DFT results

CoNiMnSn in Fm-3m, random solid solution
functional: r²SCAN
V/N: 13.6 Å3/atom

Hg2BiSbAs2 in Pc, 2 + 2 superlattice
functional: PBEsol
enthalpy of formation: 0.07 eV per atom

IrTaO4 in I41md
functional: LDA
remark: doubtful: it includes the strain energy of another functional's geometry
enthalpy of formation: -2.22 eV per atom

Cr₃Ca₂O₈ in C2/m, (110) slab, d_slab = 15.3 Å
functional: BEEF-vdW
vacuum work function: 4.57 eV

GaPt₂La in P6₃/mmc, (11-20) slab, d_slab = 10.9 Å
functional: LDA
remark: doubtful: it includes the strain energy of another functional's geometry
specific surface energy: 1.38 J m-2

monoclinic Sr₂SiO₄
functional: r²SCAN
highest directional κL at 300 K (r2SCAN): 2.28 W/mK

YCN₂F in Cmcm
functional: r2SCAN shifted to the HSE06 gap
refractive index extrapolated to infinite wavelength: 1.98
high-frequency dielectric constant ε∞: 3.92
index of refraction at 589 nm: 2.02
long-wavelength Δn: 0.474
birefringence at 589 nm: 0.523
reciprocal dispersive power: 32

Al₈La₃Sr in P3m1
functional: r²SCAN
enthalpy of formation: -0.45 eV per atom

CeTl₉Te₆ in I4/m
functional: r2SCAN+rVV10
modulus of rigidity (G): 15.5 GPa
Young's modulus: 39.8 GPa
transverse contraction ratio: 0.28
density: 8.66 g cm⁻³
B: 30.5 GPa
A^U: 0.00

AlGa₃Sr₃ in C2/m, (001) slab, terminated by SrGa over SrGa and Sr
functional: r²SCAN
direction-averaged surface stress (tensile positive): 0.5 N/m

FeVB₃ in Cmcm
functional: r²SCAN
largest sphere-integrated spin magnetic moment: 1.55 μB

MgLa2GeO6 in R-3, +1% uniaxial strain along [11-20]
functional: r²SCAN
mean electronic dielectric constant ε∞: 4.388
polarization-averaged long-wavelength refractive index: 2.095

Sc₃Te₂S₂ in C2/m
functional: PBEsol
V/N: 22.7 Å3/atom

Nb₂TaSb in P4/nmm
functional: r2SCAN+rVV10
density: 10.41 g cm⁻³
cohesive energy per atom: 6.29 eV per atom
density of states at the Fermi level: 0.707 per eV per atom

Cu₄SrSb₂ in P4₂/mnm, 121Sb Mössbauer resonance
functional: r²SCAN
δIS (Sb, rel. to InSb): 1.26 mm/s
eQV_zz(Sb): 11.90 mm/s
zz component of the Sb electric-field-gradient tensor in its principal axis system: -27.1 ×10²¹ V/m²
Sb quadrupolar asymmetry parameter ηQ: 0.57

LiNO₃ in R-3c
functional: r²SCAN
remark: without LO-TO splitting
highest optical phonon frequency at Γ: 1406 cm⁻¹
observed: highest zone-centre phonon 1385 cm⁻¹ (single crystal, polarized Raman spectroscopy)

Hf₃N₄ in C2/m, hole carriers
functional: HSE06 with spin–orbit coupling
300 K Seebeck coefficient when doped to 1e+18 carriers per cubic centimeter: 588 μV K⁻¹
300 K Seebeck coefficient when doped to 1e+19 carriers per cubic centimeter: 391 μV K⁻¹
300 K Seebeck coefficient when doped to 1e+20 carriers per cubic centimeter: 200 μV K⁻¹
300 K Seebeck coefficient when doped to 1e+21 carriers per cubic centimeter: 59 μV K⁻¹

Zn₈NbZr₂Sc in R3m
functional: r²SCAN
enthalpy of formation: -0.32 eV per atom

YLaO₂ in R-3m
functional: r²SCAN
enthalpy of formation: -3.07 eV per atom

NiMg₄ in I4/m
functional: r²SCAN
orbital-resolved DOS at EF for Ni 3d (eV⁻¹ per Ni atom): 0.45

Pt₅Rh₂Co in Fmmm
functional: r²SCAN
zz component of the Co electric-field-gradient tensor in its principal axis system: -1.79 ×10²¹ V/m²
Co quadrupolar asymmetry parameter ηQ: 0.72
unsigned quadrupole coupling constant (QCC) of Co: 18.2 MHz
highest nuclear quadrupole resonance frequency of cobalt: 3.69 MHz
zz component of the Rh electric-field-gradient tensor in its principal axis system: 1.01 ×10²¹ V/m²

Al₄Au₃ScLa₂ in P-4m2
functional: r²SCAN
L* (CIELAB colour): 77
CIE 1976 a* coordinate: 2
CIE 1976 b* coordinate: 0.00
chroma C*: 2

Ca2Pd4SiGeP2 in Amm2
functional: PBEsol
remark: without LO-TO splitting
highest optical phonon frequency at Γ: 415 cm⁻¹

NpK₂RbO₅ in Immm
functional: r²SCAN
energy above the convex hull: 0.0 meV atom⁻¹
cohesive energy per atom: 4.75 eV per atom
density: 4.76 g cm⁻³
E_form (SOC): -2.459 eV per atom